CdCSe3 (space group R-3c, #167) | GGA-PBE | polycrystalline shear modulus in the Voigt-Reuss-Hill approximation: 11.09 GPa | Young's modulus (Voigt–Reuss–Hill average): 30.28 GPa | C11: 68.69 GPa | C12: 36.76 GPa | C13: 26.70 GPa
β-HgS (space group F-43m) | PET-OMAD-S (machine-learned potential) | polycrystalline shear modulus in the Voigt-Reuss-Hill approximation: 13.85 GPa | Young's modulus (Voigt–Reuss–Hill average): 38.50 GPa | C11: 67.40 GPa | C12: 53.93 GPa | C44: 22.34 GPa | ν_VRH: 0.390; vs measured: C11 81.3 GPa (cubic), C12 62.2 GPa (cubic), C44 26.4 GPa (cubic)
zinc-blende ZnS (space group F-43m), at 7.5 GPa | GGA-PBEsol | polycrystalline shear modulus in the Voigt-Reuss-Hill approximation: 32.65 GPa | Young's modulus (Voigt–Reuss–Hill average): 89.17 GPa | C11: 135.6 GPa | C12: 98.00 GPa | C44: 47.28 GPa; vs measured: ZnS (F-43m) at ambient pressure: shear modulus 30.9 GPa (isotropic average of measured elastic constants); ZnS (cubic ZnS structure, F-43m) at ambient pressure: C44 46.2 GPa; ZnS (cubic, F-43m) at ambient pressure: C11 104 GPa (single crystal), C12 64.6 GPa; ZnS (zinc blende, F-43m) at ambient pressure: Young's modulus 74.5 GPa
LiMg7 (space group P-6m2, #187) | PET-OMAD-S (machine-learned potential) | polycrystalline shear modulus in the Voigt-Reuss-Hill approximation: 19.29 GPa | Young's modulus (Voigt–Reuss–Hill average): 48.48 GPa | highest Gamma-point phonon wavenumber of the calculated cell: 283.0 cm^-1 | mixing energy relative to Mg and Li in the P63/mmc structure: -17.15 meV per atom | ν_VRH: 0.257 | speed of sound (longitudinal, polycrystalline): 5.930 km/s